Computed values

Compound; Space group; measured; Functional; Result
RbLiHfF6; F-43m, #216; -; r2SCAN; "mass per unit volume 4.59 g/cm^3; signed distance to the hull of all other phases (positive above) 44 meV atom⁻¹; cohesive energy per atom 5.21 eV/atom"
Ta2ReRu; Fm-3m, #225; -; r2SCAN; "mass per unit volume 16.91 g/cm^3; signed distance to the hull of all other phases (positive above) 32 meV atom⁻¹; cohesive energy per atom 7.88 eV/atom; Fermi-level density of states 0.64 per eV per atom"
marcasite-type OsP2; Pnnm, #58; density = 9.531 g/cm³ (300 K), a = 5.084, b = 5.874, c = 2.904 Å (single crystal, 120 K, single-crystal X-ray diffraction, on the paper's own axes); PBEsol; "mass per unit volume 9.563 g/cm^3; mean nearest-neighbour (NN) spacing 2.275 Å; unit-cell edge length a 5.099 Å; length of lattice vector b 5.895 Å; lattice constant c 2.913 Å; ⟨d⟩ from the Os site to its 6 NNs 2.367 Å"
KMoO2N; P4mm, #99; -; r2SCAN; "mass per unit volume 4.09 g/cm^3; cohesive energy per atom 5.01 eV/atom"
ordered W0.6Mo0.4Cl3; R-3, #148; -; r2SCAN+U+rVV10; "mass per unit volume 4.40 g/cm^3; signed distance to the hull of all other phases (positive above) 0 meV atom⁻¹"
Eu3Ni4Ga4; I-43m, #217; -; PBE; "mass per unit volume 7.71 g/cm^3; signed distance to the hull of all other phases (positive above) -20 meV atom⁻¹; cohesive energy per atom 3.71 eV/atom; Fermi-level density of states 0.83 per eV per atom"
K4Po3; P6_3/mmc, #194; -; r2SCAN+rVV10; "mass per unit volume 4.07 g/cm^3; signed distance to the hull of all other phases (positive above) 67 meV atom⁻¹; cohesive energy per atom 2.48 eV/atom"
Cu3TiSe3I; R3m, #160; -; PBE; "mass per unit volume 5.07 g/cm^3; signed distance to the hull of all other phases (positive above) -13 meV atom⁻¹; cohesive energy per atom 3.69 eV/atom"
Tl2CuCoCl6; I4/m; -; r2SCAN+U; "mass per unit volume 5.19 g/cm^3; signed distance to the hull of all other phases (positive above) 25 meV atom⁻¹"
U(BO3)2; P-3m1, #164; U(BO3)2 (C2/c): density = 5.1 g/cm³ (calculated from X-ray cell, X-ray diffraction); r2SCAN+rVV10; "mass per unit volume 4.75 g/cm^3; signed distance to the hull of all other phases (positive above) 157 meV atom⁻¹; cohesive energy per atom 6.70 eV/atom"
Co5Al3O12; C2/m, #12; -; r2SCAN+U; "mass per unit volume 5.13 g/cm^3; signed distance to the hull of all other phases (positive above) 120 meV atom⁻¹"
TiNb; Pm-3m, #221; -; PBEsol; "mass per unit volume 6.973 g/cm^3; mean nearest-neighbour (NN) spacing 2.792 Å; unit-cell edge length a 3.224 Å; ⟨d⟩ from the Nb site to its 8 NNs 2.792 Å"